First-principles data

Compound; Space group; Case; Method; Result; experiment
triclinic C₁₂H₁₈N₄NiO₃; #2; -; r2SCAN+rVV10 shifted to the HSE06 gap; "energy at which direct absorption first reaches 1 per micrometre 3.29 eV; computed absorption threshold measured from the band-gap energy 0.06 eV; energy at which direct absorption first reaches 10 per micrometre 3.49 eV; α_direct at λ = 589 nm 0.00 per μm; ideal solar conversion efficiency of a 0.5 micron thick PV cell without phonon-assisted absorption 2.3 %"; -
orthorhombic YIrGa₄; #51; -; r²SCAN; "average net Bader charge per Y atom 1.64 e; average net Bader charge per Ir atom -1.55 e; average net Bader charge per Ga atom -0.02 e"; -
MnCoAs6; C2/m; -; HSE; computed band gap 0.00 eV; -
tetragonal YRu₂Ge₂; #139; -; r²SCAN; average volume per atom 17.6 Å3/atom; volume = 17.56 Å³/atom (diffraction)
trigonal Rb₂LiAlF₆; #164; (112̄0)-plane biaxial strain: -2%; HSE; "cell length a 5.881 Å; c-axis length 4.855 Å; calculated density 3.589 g/cm3; mean nearest-neighbour (NN) spacing 2.052 Å; shortest center-to-vertex distance in the Rb coordination polyhedron 2.951 Å; maximum first-shell bond length around rubidium 3.678 Å"; -
monoclinic Sc₃Se₂S₂; #12; -; r²SCAN; "shear elastic modulus 46.6 GPa; E-modulus 113 GPa; transverse contraction ratio 0.22; calculated density 3.98 g/cm3; hydrostatic bulk modulus 66.4 GPa; A^U 0.32"; -
tetragonal YbFeO₄; #141; -; r2SCAN+U; formation energy from the elements -1.98 eV atom⁻¹; -
orthorhombic strontium diiodide (SrI₂); #62; -; r2SCAN+rVV10; "5p-projected electron count per I site in the occupied bands 5.7; centroid of the occupied I 5p PDOS (E_VBM = 0) -1.27 eV"; -